DFT results

Compound  Symmetry  measured  Theory  Remark  Result
CsHg(NO3)Cl2  P63/mmc  -  r2SCAN meta-GGA  -  energy above hull 0.0 meV/atom; cohesive energy 3.11 eV/atom; density 4.42 g/cm³; formation energy with spin-orbit coupling -0.975 eV/atom
C24H28Cl4N4O4Pt  No. 2  -  r2SCAN+rVV10  -  energy above hull 295 meV/atom; cohesive energy 4.68 eV/atom; density 1.85 g/cm³; formation energy with spin-orbit coupling -0.183 eV/atom
Ca2Mn2Si4O11(OH)4·2H2O  No. 5  Ca2Mn2Si4O11(OH)4(H2O)2 (ruizite): density 2.89 g/cm³ (calculated from X-ray cell)  r2SCAN+U  -  energy above hull 15 meV/atom; density 2.87 g/cm³
AgBa8As5  No. 82  -  r2SCAN+rVV10  -  energy above hull 0.0 meV/atom; cohesive energy 3.83 eV/atom; density 5.32 g/cm³
K4Pa3UTe8  R-3m  -  r2SCAN+rVV10  -  energy above hull 8 meV/atom; cohesive energy 4.32 eV/atom; density 6.17 g/cm³; formation energy with spin-orbit coupling -1.160 eV/atom
GdTbO2S  P3m1  -  r2SCAN meta-GGA  4f levels left out  energy above hull 1 meV/atom; density 7.47 g/cm³; net moment without the 4f moments of Tb 0.00 μB per formula unit
LaK2SbTe4  No. 10  -  r2SCAN+rVV10  -  energy above hull 17 meV/atom; cohesive energy 3.52 eV/atom; density 4.78 g/cm³; formation energy with spin-orbit coupling -1.153 eV/atom
Cd2MgRb3Cl9  No. 164  -  r2SCAN+rVV10  -  energy above hull 18 meV/atom; cohesive energy 3.22 eV/atom; density 3.43 g/cm³
BaRb2H4  No. 122  -  r2SCAN meta-GGA  -  energy above hull 29 meV/atom; cohesive energy 2.23 eV/atom; density 3.45 g/cm³
Cu7P12S9Cl7  No. 186  -  r2SCAN meta-GGA  -  energy above hull 1 meV/atom; cohesive energy 3.39 eV/atom; density 3.01 g/cm³
C13H14CuN2O6  No. 2  -  r2SCAN+rVV10  -  energy above hull 247 meV/atom; cohesive energy 4.88 eV/atom; density 1.77 g/cm³
Pu2NpLi3S6  No. 12  -  r2SCAN meta-GGA  -  energy above hull 18 meV/atom; cohesive energy 4.68 eV/atom; density 6.00 g/cm³
CuGdEuS3  No. 63  -  r2SCAN meta-GGA  -  energy above hull 0.0 meV/atom; cohesive energy 5.07 eV/atom; density 6.02 g/cm³
AgLuCaS3  No. 12  -  r2SCAN meta-GGA  -  energy above hull 43 meV/atom; cohesive energy 4.81 eV/atom; density 5.40 g/cm³
SnAg2EuSe4  No. 23  -  r2SCAN+rVV10  -  energy above hull 43 meV/atom; cohesive energy 3.65 eV/atom; density 6.42 g/cm³; formation energy with spin-orbit coupling -0.771 eV/atom
Ni3TeO6  No. 14  Ni3TeO6 (R3): formation enthalpy -1265 kJ/mol (powder, 298 K, transpiration vapour pressure)  r2SCAN+U  -  energy above hull 66 meV/atom; density 6.42 g/cm³; formation energy with spin-orbit coupling -1.190 eV/atom
Tl2K2Se2S  No. 12  -  r2SCAN+rVV10  -  energy above hull 63 meV/atom; cohesive energy 2.94 eV/atom; density 5.03 g/cm³; formation energy with spin-orbit coupling -0.773 eV/atom
C44H22F4N4  No. 2  -  r2SCAN+rVV10  -  energy above hull 310 meV/atom; cohesive energy 5.61 eV/atom; density 1.53 g/cm³
RuTiSr4O8  No. 65  -  r2SCAN meta-GGA  -  energy above hull 0.0 meV/atom; cohesive energy 5.78 eV/atom; density 5.42 g/cm³
Ag2CeNa2S4  No. 12  -  r2SCAN meta-GGA  -  energy above hull 31 meV/atom; cohesive energy 3.84 eV/atom; density 4.36 g/cm³
Rb3Sm2YO6  C2/m  -  r2SCAN meta-GGA  4f levels left out  energy above hull 2 meV/atom; density 5.77 g/cm³
Al2CaSiO6  No. 15  density 3.435 g/cm³ (diopside type, 298 K, X-ray)  r2SCAN meta-GGA  -  energy above hull 74 meV/atom; cohesive energy 6.33 eV/atom; density 2.68 g/cm³
Tl3YP2O8  No. 164  -  r2SCAN meta-GGA  -  energy above hull 48 meV/atom; cohesive energy 5.17 eV/atom; density 6.54 g/cm³; formation energy with spin-orbit coupling -2.287 eV/atom
Li2USe3  Cmmm  -  r2SCAN meta-GGA  -  energy above hull 21 meV/atom; cohesive energy 4.21 eV/atom; density 5.40 g/cm³; formation energy with spin-orbit coupling -1.509 eV/atom